{"compound": "AlN (aluminum nitride)", "system": "biaxial ε_∥ = +1.5%, (0001) plane", "method": "DFT (PBE)", "CBM effective mass [m_0]": 0.29}
{"compound": "ilmenite-type MgGeO3", "space_group": "R-3", "method": "a calculation of effective masses (r2SCAN on HSE06's structure, without spin-orbit coupling)", "minimum eigenvalue of the hole effective-mass tensor [m_0]": 2.95, "hole effective mass in the heaviest direction [m_0]": 4.94, "energy separation between the highest and second-highest valence bands at the VBM k-point [eV]": 0.13, "smallest splitting between the lowest and next conduction bands near the conduction band minimum [eV]": 2.94, "minimum splitting between the top two valence bands near the VBM [eV]": 0.01}
{"compound": "hexagonal HfZrI₆ (hafnium zirconium iodide)", "space_group": "P-62m", "method": "hybrid DFT (HSE06)", "theoretical E_g^dir [eV]": 0.52}
{"compound": "cubic Ni-Ir-Zn compound NiIrZn₂", "space_group": "Fm-3m", "system": "compare: structure", "method": "PBE against the same structure", "PBE energy relative to the lower-energy structure reported in the trial [meV atom⁻¹]": 13}
{"compound": "hexagonal Ta₄Ru₃B₃ (tantalum ruthenium boride)", "space_group": "P6₃mc", "method": "DFT (PBEsol)", "total magnetic moment per atom [μB per atom]": 0.00}
{"compound": "hexagonal Ba₃Ir(CN)₃", "space_group": "P6₃/m", "method": "DFT (r2SCAN)", "density [g/cc]": 5.26, "energy relative to the most stable decomposition products [meV atom⁻¹]": -129, "E_coh [eV per atom]": 5.83}
{"compound": "trigonal LiBe₂(BO₃)F₂", "space_group": "P321", "method": "DFT (r2SCAN)", "total magnetic moment per atom [μB per atom]": 0.00}
{"compound": "Na2CoInH6", "space_group": "Fm-3m", "method": "r2SCAN, averaged at 300 K", "⟨m_h*⟩ [m_0]": 0.04}
{"compound": "tetragonal Cr₃GeN", "space_group": "P-42₁m", "system": "double counting: fixed, kelvin: 600", "method": "PBEsol+DMFT at 600 K with a fixed double counting, paramagnetic", "paramagnetic DMFT band gap [eV]": 0.0, "DMFT quasiparticle mass enhancement m*/m_b": 3.3, "DMFT Sommerfeld coefficient per mole of formula units [mJ/(mol K²)]": 56.4, "max. long-lived local moment m_z (DMFT, PM phase) [Bohr magnetons]": 1.7, "largest instantaneous local magnetic moment along one axis from DMFT [Bohr magnetons]": 2.63}
{"compound": "monoclinic Sr-Cu compound Sr₄Cu₅", "space_group": "P2/m", "system": "nonmagnetic calculation", "method": "DFT (r2SCAN)", "volume per atom [Å³ per atom]": 28.0}
{"compound": "monoclinic K₂V₂O₅ (potassium vanadium oxide)", "space_group": "Cc", "method": "r2SCAN+U", "volume per atom [Å³ per atom]": 15.9}
{"compound": "hexagonal Sr₃CrN₃ (strontium chromium nitride)", "space_group": "P6₃/m", "system": "double counting: fixed, kelvin: 600", "method": "PBEsol+DMFT at 600 K with a fixed double counting", "proportion of states on the magnetic ions at the poorer edge of the DMFT band gap, defined as 0 if the gap is absent or set by a broad band [%]": 0.0}
{"compound": "tetragonal HfGeSe", "space_group": "P4/nmm", "method": "DFT (r2SCAN)", "density [g/cc]": 9.70, "energy relative to the most stable decomposition products [meV atom⁻¹]": -28, "E_coh [eV per atom]": 5.30, "electronic DOS g(E_F) [per eV per atom]": 0.11, "measured": "density = 9.8 g/cm³ (tetragonal, X-ray density from lattice parameters)"}
{"compound": "delafossite CuGaO₂", "space_group": "R-3m", "method": "DFT (PBEsol)", "frequency of the lowest Γ-point optical mode (negative values denote imaginary frequencies) [cm⁻¹]": 130.6, "average lattice thermal conductivity at 300 K [W/(m K)]": 28.45, "κ_L perpendicular to c at 300 K [W/(m K)]": 21.94, "average κ_L at 300 K (isotopically pure) [W/(m K)]": 28.92}
{"compound": "NbVO4F2", "space_group": "P21", "method": "DFT (r2SCAN)", "density [g/cc]": 3.68, "energy relative to the most stable decomposition products [meV atom⁻¹]": 100, "E_coh [eV per atom]": 5.80}
{"compound": "hexagonal NaAuSb (sodium gold antimonide)", "space_group": "P6₃/mmc", "method": "DFT (r2SCAN)", "formation enthalpy [eV per atom]": -0.35}
{"compound": "B6O", "space_group": "R-3m", "system": "-3% biaxial strain in the (0001) plane", "method": "DFT (PBEsol)", "strain energy E_s [meV atom⁻¹]": 31.19, "average in-plane normal stress (+ tensile, − compressive) [GPa]": -23.62}
{"compound": "hexagonal Mn₄Bi₃Sb (manganese bismuth antimonide)", "space_group": "P-6m2", "method": "DFT (r2SCAN)", "volume per atom [Å³ per atom]": 23.7}
{"compound": "NiAs-type NiSb", "method": "DFT (PBEsol)", "minimum eigenvalue of the electron-phonon resistivity tensor ρ_e-ph at 300 K [μΩ-cm]": 7.91, "ratio of the largest to the smallest principal resistivity": 1.30, "phonon contribution to the electrical resistivity at 77 K (Ziman formula) [μΩ-cm]": 1.45, "phonon-limited TCR at 300 K [% per K]": 0.36, "Drude relaxation time at 300 K [fs]": 14.0, "PBEsol plasma energy [eV]": 6.38}
{"compound": "B2 PdCu", "system": "biaxial ε_∥ = +3%, (110) plane", "method": "DFT (LDA)", "remark": "doubtful", "electronic density of states near the Fermi level (within about 0.2 eV) [states/eV per atom]": 0.669}
{"compound": "cubic Li₇Be₄Si₃B", "space_group": "P-43m", "method": "a learned potential, on a structure that the potential relaxed and DFT didn't", "mean atomic volume of the structure optimised with a machine-learned potential and not with DFT [Å³ per atom]": 11.34, "MLIP formation energy (MLIP-relaxed structure, no DFT relaxation) [eV per atom]": 0.007, "machine-learned force field energy above the hull of competing phases (MLFF-optimised geometry, not optimised by DFT) [meV atom⁻¹]": 214}
{"compound": "monoclinic BeGeF₄", "space_group": "P2₁", "method": "r2SCAN+rVV10", "total magnetic moment per atom [μB per atom]": 0.00}
{"compound": "tetragonal La₂MoO₆ (lanthanum molybdenum oxide)", "space_group": "I4₁/acd", "method": "hybrid DFT (HSE06)", "theoretical VBM–CBM gap [eV]": 4.00, "measured": "optical gap = 3.65 eV (at an unstated temperature, by reflection spectroscopy, on a powder)"}
{"compound": "orthorhombic Cu₁₂Sn₃Sb (copper tin antimonide)", "space_group": "Pmm2", "system": "biaxial ε_∥ = -0.75%, (001) plane", "method": "DFT (r2SCAN)", "volume per atom [Å³ per atom]": 14.1}